Simulation summary

Calculations on the Zr3N (120) surface [Pnma, No. 62] with DFT (r2SCAN) yield a surface energy of 2.17 J/m².
In the lab, GeO2 (P42/mnm) shows a thermal conductivity of 52.9 W/(m K) (film, 1100 nm, along c, 300 K, time-domain thermoreflectance). With DFT (r2SCAN), we obtain for argutite (germanium(IV) oxide) (temperature: 300, grain: 20) a lattice thermal conductivity in its best direction at 300 K by the Boltzmann equation in r2SCAN of 62.23 W/(m K), a mean lattice thermal conductivity with one isotope of each element at 300 K by the Boltzmann equation in r2SCAN of 49.32 W/(m K), a share of the heat-carrying phonons' scattering that is by four-phonon collisions at 300 K by the Boltzmann equation in r2SCAN of 2.5 %, a free path beyond which half of the heat is carried at 300 K by the Boltzmann equation in r2SCAN of 61.9 nm, a lattice thermal conductivity along a at 300 K by the Boltzmann equation in r2SCAN of 38.99 W/(m K) and a lattice thermal conductivity along b at 300 K by the Boltzmann equation in r2SCAN of 38.99 W/(m K).
Calculations on Nb5ScC5 [C2/m, No. 12] with DFT (r2SCAN) yield a mean Bader charge (Sc) of 1.70 e, a mean Bader charge (Nb) of 1.53 e and a mean Bader charge (C) of -1.87 e.
With DFT (r2SCAN), we obtain for the (110) surface of BaRu2Ge2 [Fddd] a surface energy of 1.22 J/m².